Calculations on SrSn2Ge2 (P-3m1) with DFT (r2SCAN) yield an interband imaginary permittivity ε″ at 3 eV of 18 and an interband imaginary permittivity ε″ at 5 eV of 8.0.

Calculations on Ga2AgCa6 (P42/mnm, #136) with DFT (r2SCAN) yield a width of the hyperbolic region of 0.00 eV and a mean imaginary part of the interband dielectric function from 800 to 2500 nm of 46.

With DFT (r2SCAN), we obtain for Y2TiMoO8 (I-4) an E_hull of 0.0 meV atom⁻¹, a crystal binding energy relative to isolated atoms of 6.70 eV/atom and a ρ of 5.13 g/cc.

Calculations on Ta_Nb in Al11NbTi4 (P4mm, #99) (site fraction 1/4) with r²SCAN+D3(BJ) yield a D(E) averaged from about 0.4 eV below to about 0.4 eV above EF of 0.392 states/eV per atom.

Calculations on tetragonal YbC2 with DFT (r2SCAN) yield a total magnetic moment per atom of 0.08 μB/atom.

Calculations on H_i in cubic Dy2O3 with hybrid DFT (HSE06) (remark: 4f levels left out) yield a (1+/1−) CTL above the VBM of 3.43 eV and a (1+/1−) CTL below the CBM of 2.05 eV.

With hybrid DFT (HSE06), we obtain for Au4Mg2Se5S3 (P1, #1) an average volume per atom of 21.2 Å3/atom.

Calculations on Nb2Li2SeS3 (P3m1, #156) (300 K) with DFT (r2SCAN) yield a 50% quantile of the κL-weighted phonon frequency distribution of 121 cm^-1 and a 90% quantile of the κL-weighted phonon frequency distribution of 165 cm^-1.

Calculations on C7H13NO4 (Pc) with r²SCAN+rVV10 yield a me* at 12° from a of 3.3 mₑ, an effective electron mass in the b direction of 4.0 mₑ and an effective mass of electrons at an angle of 12° to the normal of the ab plane of 25 mₑ.

Calculations on Li2O2 (P-62m, #189) with hybrid DFT (HSE06) yield a theoretical smallest direct band-gap energy Eg,dir of 5.20 eV and a theoretical band gap in the presence of spin-orbit coupling of 4.22 eV. In experiments on Li2O2 (P63/mmc), the optical gap is 3.0 eV (powder, 295 K, UV/Vis diffuse reflectance).

With DFT (r2SCAN), we obtain for the (101) surface of HfTi4N4 (I4/m) (ending in Ti over N and Ti) a γ_surf of 2.47 J/m2.

Calculations on Al5C3N (P63/mmc) with r²SCAN + SOC yield an intrinsic σ/τ along the a axis at 900 K of 0.00022 ×10¹⁸ per Ω m s.

Calculations on Y4OS3 (Cmmm, #65) with hybrid DFT (HSE06) yield a theoretical bandgap energy of 0.00 eV.

Calculations on Ga2Mg2Ba (I4/mmm, #139) with DFT (r2SCAN) yield a ħω_p of 4.67 eV, a root mean square (RMS) electron velocity on the Fermi surface of 7.06 ×10⁵ m/s, a figure of merit ρ0λ of 16.6 ×10⁻¹⁶ Ω m², a smallest principal plasma frequency of 4.17 eV, a maximum plasma energy ħω_p of 5.53 eV and a best-axis ρλ of 13.2 ×10⁻¹⁶ Ω m².

With r²SCAN with HSE06 band edges, we obtain for Be_B in α-LaB3O6 (4e Wyckoff site, (x, y, z) = (0, 0.78, 0.25)) (remark: further charges may be stable) a photoluminescence linewidth at room temperature for recombination of a conduction-band electron with the defect in charge state 0 of 0.85 eV.

Calculations on S_Zn in ordered ZnSe0.875S0.125 (F-43m, #216) (lattice site 16e (0.62, 0.62, 0.62), growth environment where the defect forms most readily) with r²SCAN with HSE06 band edges (remark: further charges may be stable) yield an energy of defect formation with the Fermi level at the gap centre of 2.29 eV.

Calculations on RhCaRbCl6 (P312, #149) with DFT (r2SCAN) yield an Eg (r2SCAN, no SOC) of 2.29 eV.

Calculations on CaNd2S2F4 (I4/mmm) with DFT (r2SCAN) yield a splitting of the top two valence bands of 0.00 eV.

With DFT (PBEsol), we obtain for ordered Hf2Se0.5S0.5 (P-6m2, #187) an average volume per atom of 19.6 Å3/atom.

Calculations on GdNO5H2 (P21, #4) with r²SCAN+rVV10 yield an elastic constant C44 of 27.9 GPa, an elastic constant C55 of 24.8 GPa, an elastic constant C66 of 51.3 GPa, an elastic constant C15 of -6.8 GPa, an elastic constant C25 of 1.6 GPa and an elastic constant C35 of -13.9 GPa.

With DFT (r2SCAN), we obtain for AlCo4Fe3 (Im-3m, #229) a largest atomic magnetic moment of 3.05 μ_B, a μ_0M_s of 1.90 T, a modulus of the electron spin polarization P(EF) of 62 % and a ferromagnetic stabilization energy relative to the lowest competing magnetic order of 205 meV per magnetic atom.

Calculations on YSiTe3 (P-31m, #162) (600 K) with r²SCAN+rVV10 yield a cutoff frequency for 50% of the phonon heat transport in 100 nm grains of 36 cm^-1 and a cutoff frequency for 90% of the phonon heat transport in 100 nm grains of 75 cm^-1.

With r²SCAN+rVV10 shifted to the HSE06 gap, we obtain for Cs2TcBrCl5 (I4mm) a direct absorption onset at α = 1 μm⁻¹ of 3.36 eV, a theoretical absorption onset relative to the band gap of 0.13 eV, a direct absorption onset at α = 10 μm⁻¹ of 3.41 eV, a direct contribution to the absorption coefficient at 589 nm of 0.00 per μm and an ideal solar cell efficiency η (thickness L = 0.5 μm, direct absorption) of 1.7 %.

With DFT (PBEsol), we obtain for Nb2TaC (Cmmm, #65) a ρ of 10.57 g/cc, an average nearest-neighbor distance ⟨dNN⟩ of 2.159 angstrom, an a-axis length of 4.589 angstrom, a b-axis length of 8.752 angstrom, a cell parameter along the c axis of 2.963 angstrom and a ⟨dNN⟩ (Nb site, 2-fold coordination) of 2.113 angstrom.